DFT results

compound  space group  case  method  remark  result  observed
Ca₃V₂O₈  C2/m, #12  -2.25% axial strain along [010] at fixed cross-section  DFT-HSE06  -  calculated band gap 5.05 eV  unstrained Ca3V2O8 (R3c): optical gap = 3.55 eV (powder, UV-vis diffuse reflectance onset)
Ba₈NSe₃S₃  R3̄m, #166  -  DFT-HSE06  -  calculated band gap 0.24 eV  -
K₂PtNp₃O₁₂  R3̄m, #166  -  DFT-r2SCAN  -  electron density of states mass 1.9 m_e; effective density of conduction states at 300 K 6.7e+19 per cm³; distance to the next conduction band of its spin 0.08 eV; distance to the conduction bottom of the other spin 0.07 eV; hole mass 2.2 m_e; hole density of states mass 1.6 m_e  -
Ba₃AgGa  C2/m, #12  -  DFT-r2SCAN  -  plasma frequency 1.23 eV; rms Fermi velocity 1.73 ×10⁵ m/s; resistivity times mean free path 61.4 ×10⁻¹⁶ Ω m²; lowest plasma frequency 1.01 eV; highest plasma frequency 1.49 eV; resistivity times mean free path along best axis 43.9 ×10⁻¹⁶ Ω m²  -
MnSO4  Cmcm  -  r2SCAN+U  -  largest altermagnetic splitting 0.06 eV; mean altermagnetic splitting 0.011 eV; lead of the best altermagnetic order over the best other 0.7 meV per magnetic atom  -
LaRhPdSn  P3̄m1, #164  -  DFT-r2SCAN  -  interband ε2 (3 eV) 8.7; interband ε2 (5 eV) 7.9  -
Ru₂Rh₃Pt  Cmcm, #63  -  DFT-r2SCAN  -  colour CIELAB (L*) 91; colour CIELAB (a*) 1; colour CIELAB (b*) 2; colour CIELAB (C*) 2  -
RuPt₂  P3̄m1, #164  -  DFT-PBEsol  -  density of states within about 0.2 eV of the Fermi level 1.252 states/eV per atom; mean Fermi velocity 4.160 10⁵ m/s; shear modulus (Hill average) 122.8 GPa; Young's modulus (Hill average) 324.9 GPa; elastic constant C11 487.8 GPa; elastic constant C12 235.1 GPa  -
AmScSb  P4/nmm, #129  -  r2SCAN+rVV10  -  reflectance (450 nm) 35 %; reflectance (550 nm) 30 %; reflectance (633 nm) 34 %; reflectance (650 nm) 35 %  -
Zr₅Te₄  I4/m, #87  -  DFT-r2SCAN  -  interband ε2 (0.5 eV) 55; interband ε2 (0.75 eV) 38; interband ε2 (1 eV) 27; interband ε2 (1.25 eV) 23; interband ε2 (1.5 eV) 19; interband ε2 (2 eV) 12  -
BaAgInBi₂  I4̄m2, #119  -  r2SCAN+rVV10  -  volume 31.3 Å³/atom  -
scheelite-type ZrGeO₄  -  -  Boltzmann equation in r2SCAN  -  share of the lattice thermal conductivity that is tunnelling between modes at 300 K by the Boltzmann equation in r2SCAN 2.93 %; ratio of the best direction's lattice thermal conductivity to the worst's at 300 K by the Boltzmann equation in r2SCAN 1.59; lattice thermal conductivity in its worst direction at 300 K by the Boltzmann equation in r2SCAN 9.53 W/(m K); mean width of the phonons, as a share of their frequency, in r2SCAN at 300 K 1.1 %; mean lattice thermal conductivity at 300 K by the Boltzmann equation in r2SCAN 13.27 W/(m K)  -
Zr8CoNiGa2  P422  -  DFT-r2SCAN  -  formation energy -0.36 eV/atom  -
Rb₂GeI₂Cl₂  I4/mmm, #139  -  r2SCAN+rVV10 shifted to the HSE06 gap  -  calculated onset above band gap 0.00 eV; onset of direct absorption at 10 per μm 2.93 eV; direct absorption at 589 nm 2.3 per μm; efficiency of an ideal solar cell 0.5 μm thick by direct absorption 20.8 %  -
La2Pt2Au3  C2/m  -  DFT-r2SCAN  -  wavelength (dip in reflectance) 570 nm; reflectance (dip in reflectance) 43 %  -
W2SeS3  P-6m2  holes  r2SCAN+SOC  The undoped crystal's own electrons and holes change the coefficient by 10 μV/K or more up to 10¹⁸ per cm³ at 900 K, and the second set's often at heavier doping and lower temperature too. Those values hang on the gap, and on giving electrons and holes the same relaxation time. r2SCAN usually makes a gap too narrow. HSE06 gives these bands a gap of 1.14 eV  Seebeck coefficient at 300 K (doping 1e+18 per cm³) 422 μV/K; Seebeck coefficient at 300 K (doping 1e+19 per cm³) 225 μV/K; Seebeck coefficient at 300 K (doping 1e+20 per cm³) 74 μV/K; Seebeck coefficient at 300 K (doping 1e+21 per cm³) 26 μV/K  -